As measured, NaNbO3 (Pbcm, Z = 8, diffraction) is found to have a unit cell volume of 475.4 Å³.
As measured, KYS2 (NaFeO2 type, R-3m, hexagonal axes, 12 atoms per cell) is found to have a unit cell volume of 306.3 Å³.